{"compound": "titanium monotelluride", "space_group": "P4/nmm, no. 129", "method": "GGA-PBEsol", "heat of formation [eV atom⁻¹]": -0.7}
{"compound": "Pt2GeSiTe2", "space_group": "P21", "method": "r²SCAN+rVV10", "heat of formation [eV atom⁻¹]": -0.5}
{"compound": "Be₂O₇Rb₂Si₂", "space_group": "Pnn2, no. 34", "method": "r²SCAN", "heat of formation [eV atom⁻¹]": -2.8}
{"compound": "strontium monosilicide", "space_group": "Immm, no. 71", "experimental value": "SrSi (Cmcm): formation enthalpy -103.4 kJ/mol, or -0.5358 eV/atom (powder, 298 K, Knudsen effusion mass spectrometry and weight loss)", "method": "r²SCAN", "heat of formation [eV atom⁻¹]": -0.5}
{"compound": "AcHO", "space_group": "R3̄m, no. 166", "method": "r²SCAN+rVV10", "heat of formation [eV atom⁻¹]": -2.4}
{"compound": "AcAlHIn", "space_group": "P3m1, no. 156", "method": "r²SCAN", "heat of formation [eV atom⁻¹]": -0.6}
{"compound": "Al₃O₆Rh", "space_group": "R3̄, no. 148", "method": "r²SCAN+rVV10", "heat of formation [eV atom⁻¹]": -2.7}
{"compound": "MnO₃Pt", "space_group": "R3c, no. 161", "method": "r²SCAN", "heat of formation [eV atom⁻¹]": -1.1}
{"compound": "YCrO4", "space_group": "I41/amd", "method": "GGA-PBE", "heat of formation [eV atom⁻¹]": -2.6}
{"compound": "CdTiO3", "space_group": "Pna21", "experimental value": "CdTiO3 (phase not stated): formation enthalpy -1231 kJ/mol (298 K)", "method": "r²SCAN", "heat of formation [eV atom⁻¹]": -2.5}
{"compound": "AlCuTi", "space_group": "F4̄3m, no. 216", "method": "GGA-PBEsol", "heat of formation [eV atom⁻¹]": -0.2}
{"compound": "LuAgGe", "space_group": "P-62m", "method": "r²SCAN", "heat of formation [eV atom⁻¹]": -0.6}
{"compound": "IrRu", "space_group": "P3̄m1, no. 164", "method": "SevenNet-0 (machine-learned potential)", "heat of formation [eV atom⁻¹]": 0.1}
{"compound": "Pd3Sb", "space_group": "I-4", "method": "r²SCAN", "heat of formation [eV atom⁻¹]": -0.4}
{"compound": "Ge₅Mn₆SiZr", "space_group": "P6̄m2, no. 187", "method": "r²SCAN", "heat of formation [eV atom⁻¹]": -0.3}
{"compound": "SrPtBi", "space_group": "P-6m2", "method": "r²SCAN+rVV10", "heat of formation [eV atom⁻¹]": -0.8}
{"compound": "Sr2SmTaO6", "space_group": "P21/c", "method": "r²SCAN", "heat of formation [eV atom⁻¹]": -3.4}
{"compound": "InMg₂NaS₄", "space_group": "Cmmm, no. 65", "method": "r²SCAN", "heat of formation [eV atom⁻¹]": -1.4}
{"compound": "B₂K₂O₇Sb₂", "space_group": "P3̄m1, no. 164", "method": "r²SCAN+rVV10", "heat of formation [eV atom⁻¹]": -2.1}
{"compound": "Br₁₂Co₃Ti₂", "space_group": "Cm, no. 8", "method": "r²SCAN+U+rVV10", "heat of formation [eV atom⁻¹]": -1.0}
{"compound": "YbCrAs", "space_group": "P4/nmm", "method": "r²SCAN", "heat of formation [eV atom⁻¹]": -0.9}
{"compound": "LiAgSn2Te3", "space_group": "R3m", "method": "GGA-PBE", "heat of formation [eV atom⁻¹]": -0.4}
{"compound": "HgO₆Ta₂", "space_group": "Fm3̄m, no. 225", "method": "r²SCAN", "heat of formation [eV atom⁻¹]": -2.4}
{"compound": "BeB2O4", "space_group": "I-4", "system": "no spin", "method": "r²SCAN", "heat of formation [eV atom⁻¹]": -2.6}
{"compound": "CmBO₃", "space_group": "P2₁/m, no. 11", "method": "r²SCAN", "heat of formation [eV atom⁻¹]": -3.2}
{"compound": "tantalum ditelluride", "space_group": "P6₃/mmc, no. 194", "method": "PET-OMAD-S (machine-learned potential)", "remark": "doubtful: it includes the strain energy of another functional's geometry", "heat of formation [eV atom⁻¹]": -0.3}
{"compound": "HfSiC2", "space_group": "R3m", "method": "r²SCAN", "remark": "doubtful", "heat of formation [eV atom⁻¹]": -0.2}
{"compound": "F₂₀GaLu₃Zr₂", "space_group": "P1, no. 1", "method": "r²SCAN", "heat of formation [eV atom⁻¹]": -4.0}
{"compound": "pyrite-type PtP2", "space_group": "Pa-3", "method": "r²SCAN", "heat of formation [eV atom⁻¹]": -0.8}
{"compound": "arsenopyrite-type RuSbTe", "method": "r²SCAN+rVV10", "heat of formation [eV atom⁻¹]": -0.4}
{"compound": "BPaRu₃", "space_group": "Pm3̄m, no. 221", "method": "r²SCAN", "heat of formation [eV atom⁻¹]": -0.6}
{"compound": "BaOs2Sb2", "space_group": "I4/mmm", "method": "r²SCAN+rVV10", "heat of formation [eV atom⁻¹]": -0.1}